First-principles data

When C10H40Mn2N10S6Sn2 in P-1 is calculated with r²SCAN+rVV10, the per-atom electron population of the occupied N(2p) states is 4.0, the normalized first moment of the occupied N 2p projected density of states about the VBM is -6.42 eV, the per-atom electron population of the occupied H(1s) states is 0.6, the normalized first moment of the occupied H 1s projected density of states about the VBM is -7.08 eV, the per-atom electron population of the occupied Mn(3d) states is 5.2 and the normalized first moment of the occupied Mn 3d projected density of states about the VBM is -2.04 eV. Experiment gives unstrained CsPbBr3 (Pnma) a hole mass of 0.26 m_e (angle-resolved photoelectron spectroscopy). When α-cesium lead bromide (uniaxial strain ε = -3% along [001]) is calculated with PBEsol, the hole effective mass (harmonic mean over directions) is 0.120 m₀, the strain energy is 6.543 meV per atom and the axial stress under uniaxial loading (tensile positive) is -1.798 GPa. We ran r²SCAN+rVV10 on a film of bcc Cr(100) on orthorhombic KO(010) and found that its smallest cross-interface atomic separation is 2.08 Å and its interface dipole potential is 3.11 eV. We ran r2SCAN on Pd8GaAl2 in C2/m and found that its closest Pd–Al contact distance is 2.47 Å and its closest Pd–Ga contact distance is 2.49 Å. We ran r²SCAN+SOC on electrons in KLaGeS4 in P2_1 and found that its S (600 K, doping 1e+18 cm⁻³) is -662 μV/K, its S (600 K, doping 1e+19 cm⁻³) is -464 μV/K, its S (600 K, doping 1e+20 cm⁻³) is -269 μV/K and its S (600 K, doping 1e+21 cm⁻³) is -88 μV/K. We ran HSE06 on Na on Hf's site in amorphous HfO2 (mean over sites) (remark: this method failed its lab check; a learned potential made the glass) and found that its E(-/2-) - E_VBM is 2.10 eV, its E_CBM - E(-/2-) is 3.52 eV, its E(2-/3-) - E_VBM is 1.36 eV, its E_CBM - E(2-/3-) is 4.26 eV, its E(-/3-) - E_VBM is 1.73 eV and its E_CBM - E(-/3-) is 3.89 eV. When the In2Se5 (010) surface in Cc (outermost layer Se, subsurface Se and Se, from the bulk band edges) is calculated with HSE06, the E_vac − E_CBM is 3.8 eV. When IrPd in Pmmn is calculated with r2SCAN, the elastic constant C44 is 142 GPa, the elastic constant C55 is 80.5 GPa and the elastic constant C66 is 171 GPa.